Simulation summary

| formula | space group | case | experiment | functional | result |
|---|---|---|---|---|---|
| rhombohedral RbO3I | R3m | - | - | PBEsol | frequency of the lowest Γ-point optical mode (negative values denote imaginary frequencies) 81.05 cm⁻¹ |
| rhombohedral Si4C3Ge | R3m | - | - | rVV10 | enthalpy of formation 0.05 eV atom⁻¹ |
| double perovskite Gd2ZnTiO6 | - | - | - | r²SCAN | net magnetic moment μ 0.00 μB per atom |
| orthorhombic ScIrGe | Pnma | - | - | r²SCAN | calculated band gap 0.00 eV |
| hexagonal Ca2Fe12P7 | P-6 | - | - | r²SCAN | calculated density 5.87 g cm⁻³; signed distance to the hull of all other phases (positive above) 30 meV atom⁻¹; E_coh 4.47 eV atom⁻¹; DOS at the Fermi level 0.46 per eV per atom |
| Mo3Sb7 | Im-3m | - | - | r2SCAN+D4 | calculated density 8.59 g cm⁻³; signed distance to the hull of all other phases (positive above) -6 meV atom⁻¹; DOS at the Fermi level 0.89 per eV per atom |
| YRu2Ga2B | P4/mmm | - | - | r²SCAN | electrical resistivity at 300 K 25.3 micro-ohm cm |
| orthorhombic Ba6Mg7H26 | Immm | - | - | r²SCAN | calculated band gap 3.55 eV |
| tetragonal BaIn2Te4 | I-4 | - | - | r2SCAN+rVV10, with polar phonons by Feynman's polaron | large-polaron mass m_pol (electrons) 0.296 m_0; phonon-renormalized hole mass (Fröhlich polaron) 1.205 m_0 |
| WSe2, doped with 10^20.6 cm⁻³ Nb, grown at 1100 °C with anion share 0.65 | - | - | - | Our DFT code (r2SCAN) | log₁₀(p/cm⁻³) 20.60; E_A − E_V 0.0823 eV; supersaturation of the dopant -0.328 eV |
| tetragonal Zr2Ni2In | P4/mbm | - | - | r²SCAN | net magnetic moment μ 0.00 μB per atom |
| Au | - | - | volume 16.96 Å³/atom (diffraction) | r²SCAN | average volume per atom 17.6 Å3/atom |
| B2 PtAl | - | - | PtAl (P213): formation enthalpy -47.95 kcal/mol, or -1.04 eV/atom (298 K) | PBE | enthalpy of formation -0.92 eV atom⁻¹ |
| monoclinic CsAgCd2I6 | P2_1 | - | - | r2SCAN+rVV10 | calculated density 5.00 g cm⁻³; E_coh 2.33 eV atom⁻¹ |
| cubic TiCoZnAl | F-43m | - | - | r2SCAN+rVV10 | average volume per atom 13.0 Å3/atom |
| ZnTe:Li ([Li] = 10^16.9 cm⁻³, growth temperature 520 °C, anion share 1) | - | - | - | VASP (PBEsol) | log₁₀(p/cm⁻³) 18.13; E_A − E_V 0.0447 eV; supersaturation of the dopant -0.749 eV |
| tetragonal CoPt2Cu | P4/mmm | - | - | r²SCAN | average volume per atom 13.5 Å3/atom |
| SnSe:Na ([Na] = 10^19.08 cm⁻³, growth temperature 310 °C, anion share 1) | - | - | - | VASP (PBEsol with hybrid band edges) | log₁₀(p/cm⁻³) 19.08; log10 of the compensating charge density in cm⁻³ 12.71; supersaturation of the dopant -0.0950 eV |
| half-Heusler MgPdSb | - | - | - | r2SCAN+rVV10 | enthalpy of formation -0.65 eV atom⁻¹ |
| trigonal Ca3Au2Zn2P4 | P-3m1 | - | - | r2SCAN+rVV10 | enthalpy of formation -0.91 eV atom⁻¹ |
| rhombohedral K4BeP2 | R-3m | - | - | an optimally tuned hybrid | calculated band gap 2.62 eV |
| AgInI4 | C2 | - | - | PBE | enthalpy of formation -0.45 eV atom⁻¹ |
| rhombohedral YOF | R-3m | at 10 GPa | YOF (R-3m) at ambient pressure: volume 13.10 Å³/atom (diffraction) | PBE | average volume per atom 12.6 Å3/atom |
| tetragonal NaLiPt2Zn4 | P4/mmm | - | - | r²SCAN | net magnetic moment μ 0.00 μB per atom |